{"formula": "Gd3CHSe2", "sg": "P63/mmc", "xc": "GGA-PBE", "formation energy [eV/atom]": -1.25}
{"formula": "Ta₂Ni₃", "sg": "Immm", "xc": "r²SCAN", "formation energy [eV/atom]": -0.20}
{"formula": "ScRhTe", "sg": "F4̄3m", "xc": "r2SCAN+rVV10", "formation energy [eV/atom]": -1.20}
{"formula": "2H-MoSe₂", "xc": "r2SCAN+D4", "formation energy [eV/atom]": -0.76, "experiment": "formation enthalpy = -0.8091 eV/atom (powder, 298.15 K, fluorine-combustion calorimetry)"}